{"formula": "Sr₂VO₄", "sg": "P2₁/c, #14", "xc": "r2SCAN+U", "constant-volume heat capacity at 50 K [J/(mol K)]": 31.5, "constant-volume heat capacity at 100 K [J/(mol K)]": 76.3, "constant-volume heat capacity at 200 K [J/(mol K)]": 121.8, "constant-volume heat capacity at 298 K [J/(mol K)]": 142.1, "constant-volume heat capacity at 600 K [J/(mol K)]": 164.5, "constant-volume heat capacity at 1000 K [J/(mol K)]": 170.8, "expt.": "Sr2VO4 (I4/mmm): heat capacity 158 J/(mol K) (280.4 K, quoted from the authors' unpublished work)"}
{"formula": "Ag₂ZnFeF₇", "sg": "Imma, #74", "xc": "r2SCAN+U", "constant-volume heat capacity at 50 K [J/(mol K)]": 74, "constant-volume heat capacity at 100 K [J/(mol K)]": 143, "constant-volume heat capacity at 200 K [J/(mol K)]": 214, "constant-volume heat capacity at 298 K [J/(mol K)]": 242, "constant-volume heat capacity at 600 K [J/(mol K)]": 265, "constant-volume heat capacity at 1000 K [J/(mol K)]": 271}
{"formula": "MnNb₄O₁₂", "sg": "P1, #1", "xc": "r2SCAN+U", "constant-volume heat capacity at 50 K [J/(mol K)]": 39, "constant-volume heat capacity at 100 K [J/(mol K)]": 117, "constant-volume heat capacity at 200 K [J/(mol K)]": 245, "constant-volume heat capacity at 298 K [J/(mol K)]": 313, "constant-volume heat capacity at 600 K [J/(mol K)]": 388, "constant-volume heat capacity at 1000 K [J/(mol K)]": 410}
{"formula": "MgIn₂P₂", "sg": "P6₃/mmc, #194", "xc": "r²SCAN", "constant-volume heat capacity at 50 K [J/(mol K)]": 37.5, "constant-volume heat capacity at 100 K [J/(mol K)]": 76.5, "constant-volume heat capacity at 200 K [J/(mol K)]": 107.5, "constant-volume heat capacity at 298 K [J/(mol K)]": 116.5, "constant-volume heat capacity at 600 K [J/(mol K)]": 122.5, "constant-volume heat capacity at 1000 K [J/(mol K)]": 124.0}